Calculated properties

## BiCoLa$_{4}$Sb (#38)
PBEsol+DMFT results
electronic heat capacity coefficient γ: 13.055 mJ/(mol K²)

## AlInO$_{3}$ (#62)
r2SCAN, harmonic results
ratio of the lowest phonon gap's upper edge to its lower (1 if there is no gap) by r2SCAN: 1
zero-point energy by r2SCAN: 74.8 meV per atom
vibrational entropy at 298 K by r2SCAN: 80.0 J/(mol K)
harmonic heat capacity per volume at 298 K by r2SCAN: 3.06 MJ/(m³·K)

## amorphous Zn54Ge30W16 oxide
r2SCAN+rVV10 results
remark: a learned potential made the glass
vibrational entropy at 300 K: 2.60 k_B per atom
zero-point energy: 69.4 meV/atom

## Zn$_{2}$Au$_{7}$Ag (#139)
r2SCAN results
energy above hull: 41 meV/atom
cohesive energy: 3.07 eV/atom
states at Fermi level: 0.26 per eV per atom
unenhanced Sommerfeld coefficient: 6.1 mJ/(mol K²)
density: 14.84 g/cm³
formation energy with spin-orbit coupling: -0.096 eV/atom

## ordered Hf$_{0.5}$Zr$_{0.5}$N (#166)
r2SCAN, harmonic results
ratio of the lowest phonon gap's upper edge to its lower (1 if there is no gap) by r2SCAN: 2.09
zero-point energy by r2SCAN: 59.9 meV per atom
vibrational entropy at 298 K by r2SCAN: 42.6 J/(mol K)

## Sn$_{2}$InMg (#123)
r2SCAN results
energy above hull: 133 meV/atom
cohesive energy: 2.62 eV/atom
states at Fermi level: 0.45 per eV per atom
unenhanced Sommerfeld coefficient: 4.28 mJ/(mol K²)
density: 6.23 g/cm³
formation energy with spin-orbit coupling: 0.037 eV/atom

## YCoNi3Sn (P2/m)
PBEsol+DMFT results
electronic heat capacity coefficient γ: 15.378 mJ/(mol K²)

## InFe$_{2}$Ti (110) (#123), t$_{film}$ = 8.5 Å
PBEsol+DMFT results
electronic heat capacity coefficient γ: 52.52 mJ/(mol K²)

## Mn$_{2}$Y$_{2}$C$_{3}$ (#12)
r2SCAN results
energy above hull: 59 meV/atom
cohesive energy: 5.68 eV/atom
states at Fermi level: 0.33 per eV per atom
unenhanced Sommerfeld coefficient: 5.46 mJ/(mol K²)
density: 5.98 g/cm³

## SnVS$_{4}$ (#13), 2D slab, number of layers: 1
PBEsol+DMFT results
electronic heat capacity coefficient γ: 29.808 mJ/(mol K²)

## Al$_{2}$ZnPtSr (#107)
r2SCAN results
energy above hull: 63 meV/atom
cohesive energy: 3.92 eV/atom
states at Fermi level: 0.54 per eV per atom
unenhanced Sommerfeld coefficient: 6.35 mJ/(mol K²)
density: 6.59 g/cm³
formation energy with spin-orbit coupling: -0.681 eV/atom

## Cs2SnF6 (P-3m1)
r2SCAN results
isochoric heat capacity (50 K): 80.1 J/(mol K)
isochoric heat capacity (100 K): 128.7 J/(mol K)
isochoric heat capacity (200 K): 176.4 J/(mol K)
isochoric heat capacity (298 K): 197.1 J/(mol K)
isochoric heat capacity (600 K): 216.9 J/(mol K)
isochoric heat capacity (1000 K): 221.4 J/(mol K)

## BiRh2Te2 (P63/mmc)
r2SCAN+rVV10 results
energy above hull: 96 meV/atom
cohesive energy: 4.17 eV/atom
states at Fermi level: 0.40 per eV per atom
unenhanced Sommerfeld coefficient: 4.75 mJ/(mol K²)
density: 9.70 g/cm³
formation energy with spin-orbit coupling: -0.307 eV/atom

## CaBiO2Cl (I4mm)
r2SCAN+rVV10, quasi-harmonic to first order, at constant pressure, with the electrons' part, if any results
heat capacity at constant pressure at 300 K by r2SCAN: 109.5 J/(mol K)

## PdIr$_{4}$Ta$_{5}$ (#123)
r2SCAN results
energy above hull: 37 meV/atom
cohesive energy: 7.82 eV/atom
states at Fermi level: 0.69 per eV per atom
unenhanced Sommerfeld coefficient: 16.3 mJ/(mol K²)
density: 18.6 g/cm³
formation energy with spin-orbit coupling: -0.580 eV/atom

## SnHf$_{3}$Sr$_{4}$O$_{12}$ (#2)
r2SCAN results
vibrational entropy (50 K): 34 J/(mol K)
vibrational entropy (100 K): 130 J/(mol K)
vibrational entropy (200 K): 320 J/(mol K)
vibrational entropy (298 K): 470 J/(mol K)
vibrational entropy (600 K): 780 J/(mol K)
vibrational entropy (1000 K): 1026 J/(mol K)

## La6SbO12 (R-3)
r2SCAN results
isochoric heat capacity (50 K): 84 J/(mol K)
isochoric heat capacity (100 K): 203 J/(mol K)
isochoric heat capacity (200 K): 346 J/(mol K)
isochoric heat capacity (298 K): 405 J/(mol K)
isochoric heat capacity (600 K): 454 J/(mol K)
isochoric heat capacity (1000 K): 467 J/(mol K)

## orthorhombic MgGeN2 (Pna21)
first-order quasi-harmonic phonons in HSE06 (with r2SCAN's k-mesh correction) results
mean linear thermal expansion at 300 K by HSE06: 4.1 10⁻⁶/K
mean linear thermal expansion from 300 to 1000 K by HSE06: 5.8 10⁻⁶/K
mean Grüneisen parameter at 300 K by HSE06: 0.82
thermal pressure coefficient at 300 K by HSE06: 1.97 MPa/K
Reuss bulk modulus at 300 K by HSE06: 160.1 GPa
heat capacity at constant pressure at 300 K by HSE06: 68.0 J/(mol K)

## Ho$_{3}$N$_{2}$ (#164), element: Ho
a learned potential, harmonic, on a structure that the potential relaxed and DFT didn't results
ratio of the lowest phonon gap's upper edge to its lower (1 if there is no gap) by a learned potential: 1.6
zero-point energy by a learned potential: 43.9 meV per atom
vibrational entropy at 298 K by a learned potential: 142.0 J/(mol K)
mean frequency of Ho's vibrations by a learned potential: 127 cm⁻¹
root-mean-square displacement of Ho along one axis at 298 K by a learned potential: 0.066 Å

## WFe2Ni (P4/mmm), at 2.5 GPa
PBEsol+DMFT results
electronic heat capacity coefficient γ: 21.092 mJ/(mol K²)

## CuIrTi$_{2}$ (#225)
r2SCAN results
energy above hull: 39 meV/atom
cohesive energy: 5.65 eV/atom
states at Fermi level: 0.95 per eV per atom
unenhanced Sommerfeld coefficient: 8.96 mJ/(mol K²)
density: 10 g/cm³
formation energy with spin-orbit coupling: -0.551 eV/atom

## Ni$_{4}$Ta$_{3}$ (#139), [100] axis strained by +2%, remaining dimensions unchanged
PBEsol+DMFT results
electronic heat capacity coefficient γ: 9.674 mJ/(mol K²)

## TaCrMn4 (F-43m)
r2SCAN results
energy above hull: 156 meV/atom
cohesive energy: 3.95 eV/atom
states at Fermi level: 0.63 per eV per atom
unenhanced Sommerfeld coefficient: 8.94 mJ/(mol K²)
density: 9.13 g/cm³
formation energy with spin-orbit coupling: 0.111 eV/atom

## Ga$_{3}$AuY$_{2}$ (#8)
r2SCAN results
energy above hull: 40 meV/atom
cohesive energy: 4.17 eV/atom
states at Fermi level: 0.45 per eV per atom
unenhanced Sommerfeld coefficient: 6.36 mJ/(mol K²)
density: 7.94 g/cm³
formation energy with spin-orbit coupling: -0.821 eV/atom

## TiFe2Zn (P4/mmm)
PBEsol+DMFT results
electronic heat capacity coefficient γ: 44.12 mJ/(mol K²)

## RuYSb$_{2}$ (#129)
r2SCAN results
energy above hull: 83 meV/atom
cohesive energy: 4.60 eV/atom
states at Fermi level: 0.32 per eV per atom
unenhanced Sommerfeld coefficient: 3.00 mJ/(mol K²)
density: 7.81 g/cm³
formation energy with spin-orbit coupling: -0.721 eV/atom

## Ir$_{3}$Ca$_{3}$Si$_{8}$ (#216)
r2SCAN results
energy above hull: 98 meV/atom
cohesive energy: 5.25 eV/atom
states at Fermi level: 0.30 per eV per atom
unenhanced Sommerfeld coefficient: 9.8 mJ/(mol K²)
density: 6.20 g/cm³
formation energy with spin-orbit coupling: -0.605 eV/atom

## HfTi2Ag (P4/mmm)
r2SCAN results
energy above hull: 85 meV/atom
cohesive energy: 4.62 eV/atom
states at Fermi level: 0.73 per eV per atom
unenhanced Sommerfeld coefficient: 6.84 mJ/(mol K²)
density: 8.54 g/cm³
formation energy with spin-orbit coupling: 0.022 eV/atom

## beta-HfNBr
r2SCAN+rVV10 results
isochoric heat capacity (50 K): 17.1 J/(mol K)
isochoric heat capacity (100 K): 36.6 J/(mol K)
isochoric heat capacity (200 K): 53.1 J/(mol K)
isochoric heat capacity (298 K): 61.5 J/(mol K)
isochoric heat capacity (600 K): 70.5 J/(mol K)
isochoric heat capacity (1000 K): 73.2 J/(mol K)

## Be$_{2}$Dy$_{2}$GeO$_{7}$ (#113)
r2SCAN results
isochoric heat capacity (50 K): 29 J/(mol K)
isochoric heat capacity (100 K): 77 J/(mol K)
isochoric heat capacity (200 K): 155 J/(mol K)
isochoric heat capacity (298 K): 204 J/(mol K)
isochoric heat capacity (600 K): 266 J/(mol K)
isochoric heat capacity (1000 K): 286 J/(mol K)

## Zn$_{8}$Rh$_{4}$La (#139)
r2SCAN results
energy above hull: 73 meV/atom
cohesive energy: 3.33 eV/atom
states at Fermi level: 0.37 per eV per atom
unenhanced Sommerfeld coefficient: 11.4 mJ/(mol K²)
density: 8.75 g/cm³

## cubic Y$_{2}$O$_{3}$ (#206)
r2SCAN results
volume at 300 K: 15.07 Å³/atom
density at 300 K: 4.98 g/cm³
static bulk modulus: 149 GPa
bulk modulus at 0 K: 146 GPa
bulk modulus at 300 K: 144 GPa
heat capacity at constant pressure at 300 K: 102.0 J/(mol K)
observed: volume = 14.91 Å³/atom (diffraction), density = 5.045 g/cm³ (single crystal, 295 K), bulk modulus = 146 GPa (powder, equation of state), heat capacity = 99 J/(mol K) (cubic)